At the r2SCAN+D3(BJ)-ATM level, Ta3NbW5 in Imm2, No. 44 shows a formation enthalpy of -0.06 eV/atom.
At the DFT-r2SCAN level, Zr4O5N2 in Cc, No. 9 (temperature: 300) shows a c-axis lattice thermal conductivity at 300 K from the Boltzmann transport equation with r2SCAN of 4.03 W/(m K).
According to vdW-DF-C09, In7Sb2 in P-31m, No. 162 has a formation enthalpy of 0.04 eV/atom.
At the self-consistent phonons (a learned potential corrected by r2SCAN+rVV10, on DFT's structure as the potential relaxed it when warm) level, Rb2NaIn3Te6 in Ibam, No. 72 (temperature: 300) shows an onset temperature of phonon stability (SCPH, ML potential corrected to r²SCAN) of 0.0 K and a σ^A (300 K, SCPH, r2SCAN-corrected MLIP, no zero-point motion) of 0.25.
According to r2SCAN shifted to the HSE06 gap, CaLa2RhO6 in P21/c, No. 14 has a refractive index n (λ → ∞) of 2.36, a high-frequency dielectric constant of 5.56, a refractive index at 589 nm of 1.94, an optical anisotropy Δn in the long-wavelength limit of 0.125, a birefringence Δn at 589 nm of 0.573 and a threshold energy for direct absorption of 1 per micrometer of 1.75 eV.
At the DFT-r2SCAN level, the (001) surface of CrSnO4 in P21/c (ending in O over O and CrSn) shows a magnetic moment within the atomic spheres of the uppermost Cr atoms of 1.40 μB.
According to DFT-r2SCAN, the (10-1) surface of Cs4BiSb3 in P21 has a surface energy γ of 0.14 J m⁻².
According to r2SCAN+rVV10 with HSE06 band edges, a silicon-for-aluminum substitution in Ag2Al2TeSe3 in C2, No. 5 (remark: further charges may be stable) has a transition level (+/-) above E_v of 1.84 eV and a transition level (+/-) below E_c of 0.35 eV.
According to r2SCAN+rVV10, Sr3CaTe4 in Cmmm has a second-order elastic constant C11 of 68.2 GPa, a second-order elastic constant C12 of 11.5 GPa, a second-order elastic constant C13 of 33.7 GPa, a second-order elastic constant C22 of 90.4 GPa, a second-order elastic constant C23 of 11.6 GPa and a second-order elastic constant C33 of 67.9 GPa.
According to r2SCAN+rVV10, Pd(111) on Mo2N(001) (anti-anatase structure) (remark: this method failed its lab check) has a work of interfacial separation per unit area of 3.64 J m⁻² and an adhesion work (no more than twice the surface energy of the metal) of 3.64 J m⁻².
At the DFT-r2SCAN level, CaGaF5 in C2/c, No. 15 shows a Ga 4s orbital occupancy per atom of 0.4, a normalized first moment of the occupied Ga 4s projected density of states about the VBM of -5.07 eV, a Ga 4p orbital occupancy per atom of 0.5, a normalized first moment of the occupied Ga 4p projected density of states about the VBM of -2.95 eV, a F 2p orbital occupancy per atom of 5.7 and a normalized first moment of the occupied F 2p projected density of states about the VBM of -1.47 eV.
At the DFT-r2SCAN level, ZrCoGe in Pnma, No. 62 (+1% biaxial strain in the (001) plane) shows an a of 6.608 angstrom, a lattice parameter b of 3.961 angstrom, a c of 7.110 angstrom, a mass density of 7.950 g/cc, a mean nearest-neighbour (NN) spacing of 2.508 angstrom and a shortest Zr–X distance (X in the first shell) of 2.728 angstrom.
According to DFT-r2SCAN, the (210) surface of ZrIrSi in Pnma has a surface energy γ of 2.16 J m⁻².
At the DFT-r2SCAN level, Cu2Au3Zn4 in Immm, No. 71 shows a Cu 3d partial density of states at the Fermi level per eV per Cu atom of 0.097, an Au 5d partial density of states at the Fermi level per eV per Au atom of 0.093 and a Zn 3d partial density of states at the Fermi level per eV per Zn atom of 0.006.
At the revPBE+D3 level, Cu4O3 in I41/amd, No. 141 shows an a of 5.797 angstrom and a c of 9.929 angstrom. Measurements on it find a = 5.837, c = 9.932 Å (diffraction).
At the HSE06+D3 level, CsZnAlTe3 in P2221, No. 17 shows a theoretical electronic band gap of 2.22 eV.
At the r2SCAN with hybrid band edges level, the interface between a-Y0.6Ge0.4O1.7 and 4H-SiC (remark: a learned potential made the glass) shows a hole injection barrier of 2.20 eV.
According to DFT-HSE06, a selenium interstitial in defect chalcopyrite HgAl2Se4 has a double donor level (2+/+) above E_v of 1.08 eV, a double donor level (2+/+) below E_c of 1.33 eV, a donor level (+/0) above E_v of 1.11 eV and a donor level (+/0) below E_c of 1.30 eV.
At the DFT-r2SCAN level, NbPdGe in P63mc, No. 186 shows a c-axis resistivity–mean free path product of 12.69 10⁻¹⁶ Ω m².
According to r2SCAN+rVV10, CsCaBiO3 in P21/m, No. 11 has an avg. Bader vol. (Cs) of 37.6 Å³, an avg. Bader vol. (Ca) of 13.0 Å³, an avg. Bader vol. (Bi) of 26.6 Å³ and an avg. Bader vol. (O) of 18.1 Å³.
At the PET-OMat-S (machine-learned potential) level, Fe4Co8Al3Si in Pm-3m, No. 221 shows a cell volume per atom of 11.4 Å³/atom.
At the r2SCAN+rVV10 level, ScAsSe2S in P63/m, No. 176 shows a lightest principal electron mass of 0.21 m0, a m*_e along the heaviest axis of 5.15 m0, an interband spacing to the next-higher band at the electron band edge of 0.06 eV, a closest approach in energy of the next band to the lowest conduction band in the vicinity of the CBM of 0.00 eV, a splitting between the spin-up and spin-down conduction band minima of 0.00 eV and a minimum eigenvalue of the hole effective-mass tensor of 0.44 m0.
At the r2SCAN+U level, Mg2FePtO6 in R3, No. 146 shows a bulk modulus K of 168 GPa.
At the DFT-r2SCAN level, Pd6Al in R-3m, No. 166 shows a cell volume per atom of 14.8 Å³/atom.
At the r2SCAN+rVV10 level, a film of YSi(010) on zinc-blende BN(110) (remark: this method failed a lab check: work of separation) shows an interface separation energy of 1.22 J m⁻².
At the PBEsol+DMFT level, Ta6VCr2Co3 in Immm, No. 71 shows a largest persistent d-electron local moment in the paramagnet of 0.586 μB, a largest equal-time local magnetic moment of any d shell of 1.783 μB and a quasiparticle mass enhancement of 1.642.
At the r2SCAN with HSE06 band edges level, a fluorine-for-oxygen substitution in CaFe2O4-type CaCo2O4 (site 4c at 0.3 0.25 0.85, in the growth that favours it most) (remark: further charges may be stable) shows a formation energy ΔE_f with the Fermi level at the center of the bandgap of 1.82 eV.
At the r2SCAN+SOC level, Ca2HgCuP2 in P-6m2, No. 187 shows a density of states within about 0.2 eV of the Fermi energy of 0.389 states/eV per atom.
According to PBEsol + spin-orbit coupling, Y3Mg3IrCuAl in P-6, No. 174 has a free-carrier plasma frequency of 3.0 eV, a root mean square electron velocity on the Fermi surface of 0.30 ×10⁶ m/s, a spin-summed density of states at the Fermi energy of 0.82 per eV per atom, a dimensionless electron–phonon coupling (EPC) strength λ of 0.43, a λ_tr of 0.53 and a phonon energy at 50% of the integrated transport EPC strength λ_tr of 12 meV.
According to r2SCAN with HSE06 band edges, a sulfur-for-nitrogen substitution in γ-TaON (site 4i at 0.05 0 0.86, in the growth that favours it most) (remark: further charges may be stable) has an E_form at the VBM (q = 0) of 2.63 eV.
At the DFT-r2SCAN level, a (100) slab of Ag2GeO3 in Cmc21, No. 36 (AgO-terminated, with GeO beneath) shows a change in distance of the outermost O atoms from the slab midplane on relaxation of 0.03 angstrom and a change in distance of the outermost Ag atoms from the slab midplane on relaxation of -0.10 angstrom.
According to DFT-HSE06, CaZnSn in P63mc, No. 186 (at 1 GPa) (remark: without LO-TO splitting) has a highest optical phonon frequency at Γ of 229 cm^-1.